Simulation summary

[r²SCAN+rVV10] Bi₃SbBrCl₃ (C2/m, monoclinic): density = 6.15 g/cm³, cohesive energy = 2.70 eV/atom
[r²SCAN] Ga₈CoW (Pm3̄m, cubic): net magnetic moment = 0.00 μB per atom
[PBEsol] B2 PdBe (Pm3̄m, cubic): volume = 11.0 Å³ per atom [measured: volume = 11.13 Å³/atom (diffraction)]
[spin-polarised G0W0 from r²SCAN (with PBE+U's spin-orbit coupling added)] Fe₂CaSrO₄ (I4/mmm, tetragonal), start: r²SCAN: band gap by G0W0 from r2SCAN with spin-orbit coupling = 1.07 eV, splitting of the conduction edge between the spins by G0W0 from r2SCAN with spin-orbit coupling = 0.00 eV, margin from the conduction edge up to the lowest empty d level by G0W0 from r2SCAN with spin-orbit coupling = 1.07 eV
[r²SCAN] Gd3Si2H4 (Cmmm): density = 6.77 g/cm³, cohesive energy = 4.17 eV/atom, states at Fermi level = 0.17 per eV per atom
[r²SCAN] Li2Sr2Hg (I4/mmm): formation energy = -0.24 eV per atom
[PET-OMat-S (machine-learned potential)] NbWSi (P-62m): formation energy = -0.42 eV per atom
[r²SCAN+rVV10] Ni3SnN (Pm-3m): volume = 11.4 Å³ per atom